DFT results

SiAs2 (C2/m); r2SCAN+rVV10; hole mass (at 15° from the normal to the bc plane) 0.20 m_e; hole mass (along b) 1.0 m_e; hole mass (at 15° from c) 1.5 m_e
CaGdHg2 (Fm-3m); r2SCAN+rVV10; volume 25.6 Å³/atom
LaZnGe (P63/mmc); rev-vdW-DF2; density of states within about 0.2 eV of the Fermi level 0.700 states/eV per atom; shear modulus (Hill average) 52.76 GPa; Young's modulus (Hill average) 127.2 GPa; elastic constant C11 155.3 GPa; elastic constant C12 39.56 GPa; elastic constant C13 40.65 GPa
Si2Te (P-1); r2SCAN+D4; density 3.96 g/cm³; energy above competing phases 264 meV/atom
C6H8FNO2 (P212121); r2SCAN+rVV10; formation energy -0.31 eV/atom
Cs2LiYbI6 (Fm-3m); r2SCAN+rVV10; volume 41.2 Å³/atom
Tm2O2S (P-3m1), holes; hybrid DFT (HSE06); Seebeck coefficient at 600 K (doping 1e+18 per cm³) 688 μV/K; Seebeck coefficient at 600 K (doping 1e+19 per cm³) 489 μV/K; Seebeck coefficient at 600 K (doping 1e+20 per cm³) 292 μV/K; Seebeck coefficient at 600 K (doping 1e+21 per cm³) 104 μV/K
C15H10BBrF2N2 (P-1); r2SCAN+rVV10 shifted to the HSE06 gap; refractive index at 589 nm (at 50° from c) 1.64; refractive index at 589 nm (at 41° from c) 2.33; refractive index at 589 nm (at 39° from b) 3.24
a-TiTaNbOx (Ti:Ta:Nb = 37:33:30); r2SCAN+rVV10 (remark: a learned potential made the glass); Cahill-Pohl minimum thermal conductivity at 300 K 0.90 W/(m K); Cahill-Pohl minimum thermal conductivity at high temperature 0.99 W/(m K); longitudinal speed of sound 4.71 km/s; transverse speed of sound 2.63 km/s
Rb3Pm2ErS6 (C2/m); r2SCAN+rVV10; hole mass (along b) 0.65 m_e; hole mass (along a) 0.65 m_e; hole mass (normal to the ab plane) 4.1 m_e
NiTi2O2(PO4)2 (P21/c); r2SCAN+U and HSE06; highest polar longitudinal frequency 1232 cm-1
LiCuO2 (C2/m); DFT (r2SCAN); formation energy -1.25 eV/atom
BiI3 (P-31m), I_i center, in equilibrium with the host's decomposition products; r2SCAN+rVV10 with HSE06 band edges; formation energy with Fermi level in mid gap 1.99 eV
ScCo (Pm-3m); DFT (r2SCAN); volume 15.4 Å³/atom; vs experiment: volume 15.55 Å³/atom (diffraction)
CdPb4Se5 (I4/mmm), with the lattice vectors of CdSn4Se5; hybrid DFT (HSE06); calculated band gap 0.60 eV
HfTa5Ru6 (Cmmm); DFT (r2SCAN); states at Fermi level with spin-orbit coupling 0.92 per eV per atom; cohesive energy with spin-orbit coupling 7.12 eV/atom
YbAuSi (Imm2); DFT (r2SCAN); wavelength (dip in reflectance) 460 nm; reflectance (dip in reflectance) 42 %
Li2CdZrSe4 (P2/m); DFT (r2SCAN); formation energy -1.29 eV/atom
Ti2W2C3 (C2/m); DFT (PBEsol); density of states within about 0.4 eV of the Fermi level 0.340 states/eV per atom
RbBeInCl4 (P21/m); r2SCAN+rVV10 shifted to the HSE06 gap; onset of direct absorption at 1 per μm 4.90 eV; calculated onset above band gap 0.21 eV; onset of direct absorption at 10 per μm 4.99 eV; direct absorption at 589 nm 0.00 per μm; efficiency of an ideal solar cell 0.5 μm thick by direct absorption 0.0 %
BaNi2Ge (Pmmn); DFT (r2SCAN); formation energy -0.39 eV/atom
VWB4 (Pmmm), uniaxially strained by -1% along [100]; HISS+SOC; calculated band gap 0.00 eV
Re4Si7 (Cm); DFT (r2SCAN); elastic constant (C11) 438 GPa; elastic constant (C12) 116 GPa; elastic constant (C13) 124 GPa; elastic constant (C22) 441 GPa; elastic constant (C23) 124 GPa; elastic constant (C33) 567 GPa
NbRuSi (P-6m2); hybrid DFT (HSE06); elastic Debye temperature 471.6 K